## pyrochlore scandium disilicate (Fd-3m, No. 227), +2.25% shear strain between [001] and [110]
SCAN results
calculated lowest direct bandgap: 4.369 eV

## CSe2 (R-3c), at 1 GPa
HSEsol results
calculated lowest direct bandgap: 2.946 eV

## beryllium mercury sulfide BeHgS2 (I-42d, No. 122)
DFT-LDA results
calculated lowest direct bandgap: 1.546 eV

## thortveitite-type lutetium pyrosilicate
hybrid DFT (HSE06) results
calculated lowest direct bandgap: 6.507 eV
measured: optical gap = 7.15 eV (10 K, exciton peak in synchrotron VUV luminescence excitation)